{"compound": "NaN₃", "space_group": "R3̄m, No. 166", "system": "(0001) plane strained biaxially by -0.8%", "method": "HSE06@PBE", "calculated direct band gap [eV]": 5.733}
{"compound": "rock-salt BaO", "method": "GW (G0W0@PBEsol)", "calculated direct band gap [eV]": 3.220, "measured": "smallest direct gap 3.98 eV (NaCl type, single crystal, 2 K, direct gap at X point)"}
{"compound": "Pd₂In₃", "space_group": "P3̄m1, No. 164", "method": "GGA-PBEsol", "resistivity ρ at 300 K [μΩ·cm]": 9.1}
{"compound": "RbAlSiS₄", "space_group": "I4̄, No. 82", "method": "r²SCAN", "magnetic moment per atom [Bohr magnetons per atom]": 0.00}
{"compound": "TiMo₃Se₄Te₄", "space_group": "P3m1, No. 156", "system": "(0001) plane strained biaxially by -1%", "method": "vdW-DF2", "calculated band gap [eV]": 0.00}
{"compound": "Th₂SbTe", "space_group": "R3̄m, No. 166", "system": "wavelength: 800, thickness: 10", "method": "PBEsol, for the best-conducting or the mean polarisation", "remark": "above a zero of ε1 at 1.83 eV that is too damped to count", "lowest plasmon resonance energy (max-conductivity or avg. polarization) [eV]": 14.54}
{"compound": "ThSnOS2", "space_group": "P4/nmm", "method": "r2SCAN+rVV10", "average volume per atom [Å3/atom]": 20.7}
{"compound": "Er₂Rh₃Ge", "space_group": "R3̄m, No. 166", "method": "r²SCAN", "remark": "4f moments left out", "magnetic moment per atom [Bohr magnetons per atom]": 0.00}
{"compound": "α-SnS", "space_group": "Pnma, No. 62", "method": "optB86b-vdW", "ΔE_f [eV/atom]": -0.54, "measured": "formation enthalpy -100 kJ/mol (298 K)"}
{"compound": "Na3LiMn2O6", "space_group": "C2/m", "method": "r2SCAN+U", "calculated lowest direct bandgap [eV]": 2.63}
{"compound": "MoOF₄", "space_group": "I4, No. 79", "method": "r2SCAN+D4", "average volume per atom [Å3/atom]": 13.7, "measured": "MoOF4 (P21/c): volume 15.25 Å³/atom (diffraction)"}
{"compound": "Zr₂IBr₃", "space_group": "P3m1, No. 156", "method": "r2SCAN+rVV10", "average volume per atom [Å3/atom]": 26.4}
{"compound": "BaSrBe₄P₄", "space_group": "C2/m, No. 12", "method": "r²SCAN", "ΔE_f [eV/atom]": -0.85}
{"compound": "LiBaF₃", "space_group": "Pm3̄m, No. 221", "method": "r2SCAN+rVV10", "magnetic moment per atom [Bohr magnetons per atom]": 0.00}
{"compound": "Al₃Cr₂O₅(OH)₅", "space_group": "Cm, No. 8", "method": "GGA-PBE", "maximum local moment m_max [Bohr magnetons]": 2.35, "saturation magnetisation μ_0M_s [T]": 0.00, "energy gain of the FM state over the most stable alternative spin configuration [meV per magnetic atom]": -19}
{"compound": "zinc-blende AlAs", "space_group": "F-43m", "system": "-2% uniaxial strain along [111]", "method": "HSE06@PBE", "calculated band gap [eV]": 1.92, "measured": "unstrained AlAs (F-43m): band gap 2.2 eV (298 K)"}
{"compound": "Li₂EuSe₂", "space_group": "P3̄m1, No. 164", "method": "r2SCAN+rVV10", "maximum local moment m_max [Bohr magnetons]": 6.86, "saturation magnetisation μ_0M_s [T]": 0.74, "energy gain of the FM state over the most stable alternative spin configuration [meV per magnetic atom]": 0.0}
{"compound": "TiSiC₂", "space_group": "P4̄m2, No. 115", "method": "PET-MAD-S 1.6 (machine-learned potential)", "lowest Γ-point phonon frequency excluding acoustic modes (imaginary reported as negative) [1/cm]": 294.5, "orientation-averaged phonon thermal conductivity at 300 K [W/(m K)]": 136.5, "lattice thermal conductivity κ_⊥ (normal to c) at 300 K [W/(m K)]": 151.0, "lattice thermal conductivity κ_L along c at 300 K [W/(m K)]": 107.5, "direction-averaged lattice contribution to the thermal conductivity at 300 K with every element isotopically pure [W/(m K)]": 155.7}
{"compound": "cubic K2SiF6", "space_group": "Fm-3m", "system": "at 6 GPa", "method": "PET-OMAD-S (machine-learned potential)", "average volume per atom [Å3/atom]": 12.3, "measured": "K2SiF6 (Fm-3m) at ambient pressure: volume 14.99 Å³/atom (diffraction)"}
{"compound": "LaGa₂", "space_group": "P6/mmm, No. 191", "method": "GGA-PBEsol", "ΔE_f [eV/atom]": -0.72, "measured": "formation enthalpy -0.7172 eV/atom (298 K, direct synthesis calorimetry)"}
{"compound": "PdAl", "space_group": "P2₁3, No. 198", "method": "EAM (force field)", "average volume per atom [Å3/atom]": 16.1}
{"compound": "half-Heusler LiCdAs", "space_group": "F4̄3m, No. 216", "method": "GGA-PBEsol", "lowest Γ-point phonon frequency excluding acoustic modes (imaginary reported as negative) [1/cm]": 156.4}
{"compound": "Ti₄In₂CN", "space_group": "P3̄m1, No. 164", "method": "r²SCAN", "r2SCAN resistivity of a square wire of width 8 nm at 300 K [μΩ·cm]": 34.7}
{"compound": "SrAg2Sb2", "space_group": "I4/mmm", "method": "r²SCAN", "average volume per atom [Å3/atom]": 26.3}
{"compound": "ZrSeS", "space_group": "P3̄m1, No. 164", "method": "a calculation of masses (PBEsol's bands fitted to HSE06's, without spin-orbit coupling)", "N_v*K* (electrons, HSE06)": 5.3, "HSE06 electron DOS mass [m_e]": 1.96, "m_e* (HSE06, lightest direction) [m_e]": 0.47, "largest principal electron effective mass (HSE06) [m_e]": 2.26, "smallest HSE06 direct gap between the first and second conduction bands near the band edge [eV]": 0.02, "assured N_v*K* for electrons (HSE06)": 5.3}
{"compound": "PbAl₂GeO₆", "space_group": "R3̄, No. 148", "method": "HSE", "calculated band gap [eV]": 4.22}
{"compound": "RbCaIrH₆", "space_group": "F4̄3m, No. 216", "method": "GGA-PBEsol", "magnetic moment per atom [Bohr magnetons per atom]": 0.00}
{"compound": "CsKCl₂F₂", "space_group": "P4/mmm, No. 123", "method": "r²SCAN", "r2SCAN-calculated ε_inf": 2.56}
{"compound": "Cu₂TeS₃", "space_group": "Cc, No. 9", "method": "r2SCAN+rVV10", "wavenumber of the lowest optical phonon at the Γ point [1/cm]": 46, "highest Γ-point phonon frequency including LO–TO splitting [1/cm]": 344}
{"compound": "LaSF", "space_group": "P4/nmm", "method": "GGA-PBEsol", "lowest Γ-point phonon frequency excluding acoustic modes (imaginary reported as negative) [1/cm]": 90.06, "orientation-averaged phonon thermal conductivity at 300 K [W/(m K)]": 4.800, "lattice thermal conductivity κ_⊥ (normal to c) at 300 K [W/(m K)]": 4.940, "lattice thermal conductivity κ_L along c at 300 K [W/(m K)]": 4.520, "direction-averaged lattice contribution to the thermal conductivity at 300 K with every element isotopically pure [W/(m K)]": 4.805}
{"compound": "rutile VO₂", "space_group": "P4₂/mnm, No. 136", "method": "r²SCAN", "maximum local moment m_max [Bohr magnetons]": 0.89, "saturation magnetisation μ_0M_s [T]": 0.40, "abs(P(E_F)) [%]": 100, "energy gain of the FM state over the most stable alternative spin configuration [meV per magnetic atom]": 20}
{"compound": "NaMgN", "space_group": "P4/nmm", "method": "rev-vdW-DF2", "average volume per atom [Å3/atom]": 13.8}